TASK gives AlB2N3 (space group Cmc21) (+3% biaxial strain in the (001) plane) a calculated electronic band gap of 5.46 eV.
r2SCAN predicts that YZnPO (space group R-3m) ([1-100], [11-20] shear strain component = +6.75%) has a calculated electronic band gap of 1.02 eV.
r2SCAN predicts that LiCePa2Se4 (space group P2/m) has a calculated electronic band gap of 0.00 eV.
rev-vdW-DF2 gives ZrN2O6F2 (space group P-3m1) a calculated electronic band gap of 2.31 eV.
HSE06 predicts that LiSr2AgSe2F2 (space group P-4m2) has a calculated electronic band gap of 2.80 eV.
r2SCAN gives Y5Hf (space group Cmmm) a calculated electronic band gap of 0.00 eV.
revPBE0 gives SrB6 (space group Pm-3m) a calculated electronic band gap of 1.21 eV. In the lab, it shows a band gap of 1.0 eV (cubic hexaboride (CaB6 type), 20 K, ARPES).
HISS predicts that LaIn2BiTe4 (space group P2/m) (biaxially strained by +2.4% in the (001) plane) (remark: doubtful: so small a gap may close between the k-points) has a calculated electronic band gap of 0.08 eV.
r²SCAN+rVV10 gives Ga2GeAt6 (space group R3) a calculated electronic band gap of 1.57 eV.
r²SCAN+rVV10 predicts that In3Se (space group R-3m) has a calculated electronic band gap of 0.00 eV.
PBEsol+D3(BJ) gives Cd2BeSeTe2 (space group Imm2) a calculated electronic band gap of 0.78 eV.
HSE06 predicts that SrLaTa2O3N3 (space group P1) has a calculated electronic band gap of 2.10 eV.